Simulation summary

- RbAuP (space group P4_12_12): r2SCAN+rVV10 lowest zone-centre optical mode frequency 19 cm^-1, ω_max(Γ) with LO–TO splitting 376 cm^-1
- AuInBi (space group P4/nmm): SevenNet-0 (machine-learned potential) elastic stiffness constant C44 4.50 GPa, Poisson's ratio from the Hill-averaged bulk and shear moduli 0.431, longitudinal sound velocity v_l (polycrystalline) 2.356 km s⁻¹, S-wave velocity of the polycrystalline material 0.822 km s⁻¹, Debye temperature derived from elastic moduli 92.08 K
- CdO (space group Fm-3m): PBE+D3 (remark: doubtful) density of states within about 0.4 eV of the Fermi energy 0.044 states/eV per atom
- HoRu3B2 (space group P6/mmm): DFT (PBE) mean atomic volume 13.2 A^3/atom [lab value: volume = 13.01 Å³/atom (diffraction)]
- NaMgCl3 (space group R3c): r2SCAN+rVV10, for one domain at 0 K abs(d_33) 7.1 pC/N
- chalcopyrite CuFeSe2: r2SCAN meta-GGA magnetization M 0.00 μ_B/atom
- PbZrO3 (space group P4mm): rev-vdW-DF2 density 7.847 g/cm^3, nearest-neighbor distance averaged over all atoms 2.150 Å, unit-cell parameter a 4.145 Å, c lattice constant 4.266 Å, Zr-site bond distance averaged over the first neighbor shell 1.988 Å [lab value: PbZrO3 (Pbam): density = 8.3 g/cm³]
- Ti3IrGa5 (space group P-62m): r2SCAN meta-GGA density 8.04 g/cm^3, cohesive energy E_c 4.47 eV atom⁻¹, electronic density of states at the Fermi level N(E_F) 0.368 per eV per atom
- Li9Cu2O2F7 (space group I4/mmm): r2SCAN+rVV10 E_form -2.46 eV atom⁻¹
- Sr2NiRuO6 (space group I4/m): r2SCAN+U density 5.96 g/cm^3, electronic density of states at the Fermi level N(E_F) 0.48 per eV per atom
- LaThAl2 (space group Pmmn): DFT (PBEsol) E_form -0.28 eV atom⁻¹
- CoAuS2 (space group R-3m): DFT (PBE) magnetization M 0.00 μ_B/atom
- K4Br3F (space group Pm-3m): PET-OMAD-S (machine-learned potential) mean atomic volume 32.2 A^3/atom
- ordered Hf0.5Ti0.5O2 (100) (space group I-4m2), 7.8 Å thick film: PET-OMAD-S (machine-learned potential) E_surf 0.79 J m-2
- BaSrZr2O6 (space group Imm2), compare: mixture: DFT-LDA LDA equilibrium volume 13.79 A^3/atom, formation energy in the local density approximation -3.645 eV atom⁻¹
- rutile SnO2: DFT (PBEsol) mean atomic volume 12.2 A^3/atom [lab value: volume = 11.91 Å³/atom (diffraction)]